Calculated properties

B2 LaMg was studied in r²SCAN+D4, where its mean atomic volume equals 31 Å3/atom. Experimentally, it has a volume of 31.05 Å³/atom (diffraction).
6H-ZnS in P6₃mc, hexagonal was studied in r²SCAN, where its mean atomic volume equals 20 Å3/atom. Experiment gives ZnS (8-layer polytype, P63mc) a volume of 19.71 Å³/atom (diffraction).
NiAs-type TiSe in P63/mmc was studied in HSE, where its mean atomic volume equals 17 Å3/atom. As measured, it has a volume of 17.06 Å³/atom (diffraction).
Within r²SCAN+rVV10, Mg2RuCl6 in R-3 is found to have a mean atomic volume of 21 Å3/atom.